formula & space group & system & theory & result & measured \\
\hline
Cd$_2$GaAl & No. 12 & - & HSE06 & lowest optical phonon frequency at Γ (imaginary shown as negative) 35.78 cm^-1 & - \\
InGa3AsBi3 & Amm2 & -0.5% biaxial strain in the (001) plane & MACE-MPA-0+D3(BJ) (machine-learned potential) & lowest optical phonon frequency at Γ (imaginary shown as negative) 32.30 cm^-1 & - \\
YAl$_2$GaN$_4$ & No. 6 & - & HSE06 & lowest optical phonon frequency at Γ (imaginary shown as negative) 125.7 cm^-1 & - \\
L21 TiFe$_2$Sn & - & shear strain of +3.6% between the [001] and [110] directions & PBEsol & lowest optical phonon frequency at Γ (imaginary shown as negative) 230.8 cm^-1 & - \\
rock-salt InSe & - & under biaxial strain of +1.5% in the (001) plane & optB88-vdW & lowest optical phonon frequency at Γ (imaginary shown as negative) 73.85 cm^-1 & - \\
Zn5Pb & R32 & - & HSE06 & lowest optical phonon frequency at Γ (imaginary shown as negative) 21.34 cm^-1 & - \\
HfV2MoO6 & R3 & - & PET-OMat-S (machine-learned potential) & lowest optical phonon frequency at Γ (imaginary shown as negative) 149.6 cm^-1 & - \\
MnCrB$_2$ & No. 38 & - & PET-OMat-S (machine-learned potential) & lowest optical phonon frequency at Γ (imaginary shown as negative) 269.9 cm^-1 & - \\
chalcopyrite AgGaSe2 & I-42d & - & PBEsol & lowest optical phonon frequency at Γ (imaginary shown as negative) 26.05 cm^-1; κ$_l$,avg (300 K) 1.295 W m⁻¹ K⁻¹; lattice contribution to the thermal conductivity normal to the c axis at 300 K 1.343 W m⁻¹ K⁻¹; lattice thermal conductivity parallel to c (300 K) 1.198 W m⁻¹ K⁻¹; directionally averaged lattice thermal conductivity at 300 K without isotope scattering 1.300 W m⁻¹ K⁻¹ & thermal conductivity 1.1 W/(m K) (295 K, earlier value), thermal conductivity 1.1 W/(m K) (single crystal, in the basal plane), thermal conductivity 1 W/(m K) (single crystal, along c) \\
Cd$_6$SeS$_3$Te$_2$ & No. 5 & shear strain of +2.4% between the [100] and [010] directions & PET-OMAD-S+D3(BJ) (machine-learned potential) & lowest optical phonon frequency at Γ (imaginary shown as negative) 30.08 cm^-1 & - \\
Fe$_2$CoPt$_2$Ni & No. 99 & - & PBEsol & lowest optical phonon frequency at Γ (imaginary shown as negative) 68.33 cm^-1 & - \\
Cd$_5$S$_4$Te & No. 119 & - & PBEsol & lowest optical phonon frequency at Γ (imaginary shown as negative) 29.75 cm^-1; κ$_l$,avg (300 K) 4.439 W m⁻¹ K⁻¹; lattice contribution to the thermal conductivity normal to the c axis at 300 K 5.172 W m⁻¹ K⁻¹; directionally averaged lattice thermal conductivity at 300 K without isotope scattering 4.545 W m⁻¹ K⁻¹ & - \\
CdI2-type HfSe$_2$ & - & shear strain of +1.5% between the [1$\bar{1}$00] and [0001] directions & MACE-MPA-0+D3(BJ) (machine-learned potential) & lowest optical phonon frequency at Γ (imaginary shown as negative) 121.1 cm^-1 & - \\
Cd$_2$GeTe$_4$ & No. 82 & - & PET-MAD-S 1.6 (machine-learned potential) & lowest optical phonon frequency at Γ (imaginary shown as negative) 44.63 cm^-1 & - \\
KRbNa2S2 & P4mm & - & WC & lowest optical phonon frequency at Γ (imaginary shown as negative) 76.77 cm^-1 & - \\
YSeF & No. 194 & - & r2SCAN & lowest optical phonon frequency at Γ (imaginary shown as negative) 103.5 cm^-1; κ$_l$,avg (300 K) 5.197 W m⁻¹ K⁻¹; lattice contribution to the thermal conductivity normal to the c axis at 300 K 4.982 W m⁻¹ K⁻¹; lattice thermal conductivity parallel to c (300 K) 5.626 W m⁻¹ K⁻¹; directionally averaged lattice thermal conductivity at 300 K without isotope scattering 5.316 W m⁻¹ K⁻¹ & - \\
LaAuO2 & R-3m & - & revPBE0 & lowest optical phonon frequency at Γ (imaginary shown as negative) 83.21 cm^-1 & - \\
Sr$_2$Zn$_2$Al & No. 71 & - & LDA & lowest optical phonon frequency at Γ (imaginary shown as negative) 96.06 cm^-1 & - \\
BS & No. 42 & fixed BSe cell & HSE06+D3 & lowest optical phonon frequency at Γ (imaginary shown as negative) 193.1 cm^-1 & - \\
LaHgPO & No. 129 & - & LDA & lowest optical phonon frequency at Γ (imaginary shown as negative) 33.38 cm^-1 & - \\
SnTe & No. 62 & under 2 GPa pressure & r2SCAN+rVV10 & lowest optical phonon frequency at Γ (imaginary shown as negative) 23.03 cm^-1 & - \\
LiSrCuF6 & P312 & +0.75% uniaxial strain along [1-100] & r2SCAN & lowest optical phonon frequency at Γ (imaginary shown as negative) 85.15 cm^-1 & - \\
YZrCu$_2$Sn$_2$ & No. 187 & - & PET-MAD-S 1.6 (machine-learned potential) & lowest optical phonon frequency at Γ (imaginary shown as negative) 93.20 cm^-1 & - \\
AuBiW$_2$O$_8$ & No. 2 & - & HSEsol & lowest optical phonon frequency at Γ (imaginary shown as negative) -38.76 cm^-1 & - \\